Q: What volume of the conventional unit cell has been measured for LiNiPO4 (olivine, Pnma, Z = 4, powder XRD)?
A: 275 Å³.

Q: What volume of the conventional unit cell has been measured for SbOF (Pnma, Z = 4, diffraction)?
A: 199 Å³.

Task: give the experimental result for CrSi2 (hexagonal, P6222, Z = 3).
Answer: volume of the conventional unit cell 108 Å³

Task: give the experimental result for Li2TiSiO5 (P4/nmm, 18 atoms per cell, X-ray powder diffraction).
Answer: volume of the conventional unit cell 182 Å³

Q: What volume of the conventional unit cell has been measured for HoGeAu (P63mc, Z = 2, diffraction)?
A: 121 Å³.

Task: give the experimental result for CaS (NaCl type, Fm-3m, Z = 4).
Answer: volume of the conventional unit cell 182 Å³

Task: give the experimental result for PH3O4 (P212121, Z = 8, 295 K, diffraction).
Answer: volume of the conventional unit cell 577 Å³

Task: give the experimental result for SiCCl3F3 (C2/m, 32 atoms per cell, diffraction).
Answer: volume of the conventional unit cell 680 Å³

Q: What volume of the conventional unit cell has been measured for InP2H6NO6 (P63mc, 32 atoms per cell, 293 K, diffraction)?
A: 339 Å³.

Task: give the experimental result for Sr2FeReO6 (rock-salt-ordered double perovskite, I4/m, 20 atoms per cell).
Answer: volume of the conventional unit cell 244 Å³

Task: give the experimental result for AmO2 (cubic, Fm-3m, 12 atoms per cell).
Answer: volume of the conventional unit cell 155 Å³

Q: What volume of the conventional unit cell has been measured for BaTiO3 (hexagonal, P63/mmc, Z = 6)?
A: 398 Å³.

Task: give the experimental result for BaSi2 (P6/mmm, Z = 1, diffraction).
Answer: volume of the conventional unit cell 81 Å³

Q: What volume of the conventional unit cell has been measured for SrF2 (Fm-3m, 12 atoms per cell, diffraction)?
A: 186 Å³.

Q: What volume of the conventional unit cell has been measured for TiC (rock-salt, Fm-3m, Z = 4)?
A: 80 Å³.

Q: What volume of the conventional unit cell has been measured for FeSe (B10, P4/nmm, 4 atoms per cell)?
A: 79 Å³.